Computed values

According to WC, B19 TiAu (remark: doubtful) has a mean atomic volume of 16.5 Å³ per atom. Experimentally, TiAu (Pm-3m) has a volume of 17.23 Å³/atom (diffraction).